Computed values

Calculations on a Li dopant on a Zn site complexed with a Zn vacancy defect in monoclinic InGaZnO4 (P2/m) (ordered arrangement of the alloy atoms) with HSE06 (remark: the host may rearrange around Li_Zn–v_Zn(0)) yield a binding energy (positive if they attract) (Fermi level at mid-gap) of -0.18 eV.

With PET-OMat-S (machine-learned potential), we obtain for trigonal SrMn2As2 (P-3m1) (in the SrMn2P2 lattice) (remark: without LO-TO splitting) a highest zone-center phonon of 337 cm-1.

With r2SCAN, we obtain for monoclinic PbPuV2O8 (C2/m) an electron mass (at 2° from a) of 32 m_e and an electron mass (along b) of 39 m_e.

With r2SCAN, we obtain for Ag2ZnF8 (P21/c) a vibrational free energy (50 K) of 49 meV/atom, a vibrational free energy (100 K) of 46 meV/atom, a vibrational free energy (200 K) of 32 meV/atom, a vibrational free energy (298 K) of 8 meV/atom, a vibrational free energy (600 K) of -103 meV/atom and a vibrational free energy (1000 K) of -308 meV/atom.

Calculations on triclinic Ni2Mn3Sb(PO4)6 (P1) with r2SCAN+U yield an elastic constant (C44) of 43.5 GPa, an elastic constant (C55) of 31.1 GPa, an elastic constant (C66) of 50.7 GPa, an elastic constant (C14) of 1.1 GPa, an elastic constant (C15) of -5.6 GPa and an elastic constant (C16) of -10.1 GPa.

With r2SCAN+rVV10 with HSE06 band edges, we obtain for a Na vacancy defect in tetragonal RbNaS (P4/nmm) (remark: further charges may be stable) a unpaired electrons (charge 0) of 1 and a unpaired electrons (charge -1) of 0.00.

With r2SCAN+U+rVV10, we obtain for Na2TlVBr6 (P1) a nearest neighbours (V–Br) of 2.56 Å, a nearest neighbours (Na–Br) of 2.87 Å and a nearest neighbours (Tl–Br) of 3.13 Å.

As measured, MnFeCoSi (F-43m) has a saturation moment per atom of 0.8825 μB (single crystal, 50 K, magnetometry). With r2SCAN, we obtain for MnFeCoSi (F-43m) a magnetisation of 1.64 T and a spin polarisation at Fermi level of -26 %.

With PBEsol, we obtain for orthorhombic In3GaAs2Sb2 (Amm2) a volume of 29.9 Å³/atom.

Calculations on monoclinic Ca2PdNbO6 (P21/m) with r2SCAN yield an elastic constant (C44) of 81.9 GPa, an elastic constant (C55) of 68.5 GPa, an elastic constant (C66) of 65.0 GPa, an elastic constant (C15) of 25.5 GPa, an elastic constant (C25) of 2.1 GPa and an elastic constant (C35) of 14.7 GPa.

Calculations on monoclinic Fe3RhAs4 (Pm) with r2SCAN yield a mean Bader charge (Fe) of 0.53 e, a mean Bader charge (Rh) of -0.15 e and a mean Bader charge (As) of -0.36 e.

Calculations on a Ga dopant on a Ge site in O-Ge glass (33.3 at.% Ge, balance O) with HSE06 (remark: this method missed its lab check; a learned potential made the glass) yield a standard deviation over sites of the vertical level above valence band (charge 0 to -1) of 0.34 eV and a standard deviation over sites of the vertical level above valence band (charge -1 to 0) of 0.17 eV.

Calculations on Se0.71As0.29 glass with r2SCAN+rVV10 (remark: a learned potential made the glass) yield a mean Born charge (As) of 1.68 e and a mean Born charge (Se) of -0.68 e.

Calculations on Ag2Sc4O7 (P63/mmc) with r2SCAN+rVV10 yield a density of 4.87 g/cm³ and a cohesive energy of 6.30 eV/atom.

Calculations on orthorhombic Sb2S3 with rev-vdW-DF2 yield an electron effective mass of 0.43 m_e.

Calculations on tetragonal Ti4MoPd (P4/mmm) with MACE-MPA-0 (machine-learned potential) (remark: doubtful: the cell is unstable against strain in DFT) yield an elastic constant C44 of 24.46 GPa, a Poisson's ratio (Hill average) of 0.400, a longitudinal speed of sound in a polycrystal of 5.227 km/s, a transverse speed of sound in a polycrystal of 2.130 km/s and an elastic Debye temperature of 284.1 K.

With r2SCAN+rVV10, we obtain for monoclinic TlTcBr6 (C2/m) a volume of 30.2 Å³/atom.

In the lab, SiO2 (P41212) shows a formation enthalpy of -216.9 kcal/mol, or -3.135 eV/atom (α-cristobalite, 298 K). Calculations on low cristobalite (SiO2) with r2SCAN yield a formation energy of -3.02 eV/atom.

Calculations on monoclinic Ba2GeTe2S2 (P21/m) with HSE06 with spin–orbit coupling yield a undoped Seebeck coefficient (900 K) of -208 μV/K.

With HSE06, we obtain for a neutral Mg vacancy defect in tetragonal MgHgSe2 (I-42d) (32-atom host supercell, chemical potentials taken from the elemental phases) (remark: doubtful: it includes the strain energy of another functional's geometry) a formation energy of 5.65 eV.

With r2SCAN+rVV10, we obtain for GaSF (P3m1) an electron density of states mass of 0.33 m_e, an effective density of conduction states at 300 K of 4.8e+18 per cm³, a distance to the next conduction band of 2.55 eV, a hole mass of 2.0 m_e, a hole density of states mass of 3.2 m_e and an effective density of valence states at 300 K of 1.5e+20 per cm³.

Calculations on Sr2TiRuO6 (P4/mmm) with r2SCAN yield a states at the Fermi level of 0.12 per eV per atom.

With r2SCAN+U+rVV10, we obtain for monoclinic WF5 (C2/c) a magnetisation of 0.14 T.

Calculations on tetragonal Sr2Au4ZnIn3 (P-4m2) with r2SCAN yield a colour CIELAB (L*) of 87, a colour CIELAB (a*) of 0.00, a colour CIELAB (b*) of 3 and a colour CIELAB (C*) of 3.

Calculations on Ba2PtH6 (Cmce) (at 300 K) with r2SCAN yield a frequency below which heat is carried in 100 nm grains (50%) of 53 cm-1 and a frequency below which heat is carried in 100 nm grains (90%) of 96 cm-1.

With rVV10, we obtain for tetragonal YScZr (I4mm) (remark: doubtful: it includes the strain energy of another functional's geometry) a formation energy of 0.08 eV/atom.

Calculations on hexagonal VCrRh6 (P-6m2) with r2SCAN yield an elastic constant (C11) of 451 GPa, an elastic constant (C12) of 161 GPa, an elastic constant (C13) of 149 GPa, an elastic constant (C33) of 491 GPa and an elastic constant (C44) of 97.9 GPa.

With r2SCAN+U, we obtain for monoclinic CaLaNiFeO6 (Pc) a mean phonon frequency (Ca) of 194 cm-1, a mean phonon frequency (La) of 128 cm-1, a mean phonon frequency (Ni) of 260 cm-1, a mean phonon frequency (Fe) of 319 cm-1 and a mean phonon frequency (O) of 373 cm-1.

Calculations on K2MoF6 (P-3m1) with r2SCAN+U shifted to the HSE06 gap yield a calculated onset above band gap of 3.25 eV, an onset of direct absorption at 10 per μm of 5.48 eV, a direct absorption at 589 nm of 0.00 per μm and an efficiency of an ideal solar cell 0.5 μm thick by direct absorption of 2.0 %.

With r2SCAN+rVV10, we obtain for S0.56Se0.36Ge0.08 glass (remark: a learned potential made the glass; this method failed its lab check; its conductivities tend to be low) a Allen-Feldman thermal conductivity (600 K) of 0.129 W/(m K).

With r2SCAN, we obtain for cubic CrMnFeSi (F-43m) a unscreened plasma energy of free electrons of 2.35 eV, a lowest plasmon of 9.71 eV, a sunlight absorbed by an opaque piece of 44 %, a daylight through a 10 nm film of 11 % and a mean interband ε2 from 800 to 2500 nm of 24.

With r2SCAN, we obtain for BaSr4Ir (C2/m) a nearest neighbours (Ir–Ir) of 2.58 Å, a nearest neighbours (Sr–Ir) of 2.90 Å and a nearest neighbours (Ba–Sr) of 4.27 Å.